First-principles data

La2MoO6 (I-42m) was studied in r2SCAN + SOC, where its r2SCAN band gap with spin-orbit coupling equals 3.97 eV. As measured, La2MoO6 (I-42m) has a band gap of 3.65 eV (powder, absorption edge from reflection spectrum). FO$_4$PTi (C2/c) was studied in r2SCAN + SOC, where its r2SCAN band gap with spin-orbit coupling equals 3.02 eV. Within r2SCAN + SOC, AtLiO$_3$ (P6$_3$) is found to have a r2SCAN band gap with spin-orbit coupling of 2.20 eV. AtBiS (P2$_1$/m) was studied in r2SCAN + SOC, where its r2SCAN band gap with spin-orbit coupling equals 0.21 eV. CsKS$_3$Ti (C2/c) was studied in r2SCAN + SOC, where its r2SCAN band gap with spin-orbit coupling equals 1.61 eV. Within r2SCAN + SOC, C$_{18}$H$_{30}$F$_2$O$_2$P$_2$ (P$\bar{1}$) is found to have a r2SCAN band gap with spin-orbit coupling of 3.19 eV. RbKAg2Br4 (I222) was studied in r2SCAN + SOC, where its r2SCAN band gap with spin-orbit coupling equals 1.90 eV. Within r2SCAN + SOC, CaIO$_6$Y (P$\bar{3}$1c) is found to have a r2SCAN band gap with spin-orbit coupling of 3.49 eV. Within r2SCAN + SOC, Cs$_2$Sc$_2$Se$_6$Zr (C2/m) is found to have a r2SCAN band gap with spin-orbit coupling of 1.27 eV. Within r2SCAN + SOC, C$_{16}$H$_{30}$N$_2$O$_4$ (C2) is found to have a r2SCAN band gap with spin-orbit coupling of 5.68 eV. Ba$_3$OSb$_4$ (P2$_1$/c) was studied in r2SCAN + SOC, where its r2SCAN band gap with spin-orbit coupling equals 0.49 eV. Tl$_2$Zn(H$_2$P$_2$O$_7$)$_2$·2H$_2$O (P$\bar{1}$) was studied in r2SCAN + SOC, where its r2SCAN band gap with spin-orbit coupling equals 5.19 eV. GeLi$_2$S$_4$Sr (I$\bar{4}$2m) was studied in r2SCAN + SOC, where its r2SCAN band gap with spin-orbit coupling equals 2.56 eV. In experiments on it, the band gap is 3.75 eV (tetragonal). Within r2SCAN + SOC, BaLaAgO3 (P21/m) is found to have a r2SCAN band gap with spin-orbit coupling of 3.10 eV. Within r2SCAN + SOC, Ba$_4$Cl$_{10}$Sr (I4/m) is found to have a r2SCAN band gap with spin-orbit coupling of 5.95 eV. HO$_{12}$P$_3$Sr$_5$ apatite was studied in r2SCAN + SOC, where its r2SCAN band gap with spin-orbit coupling equals 4.92 eV.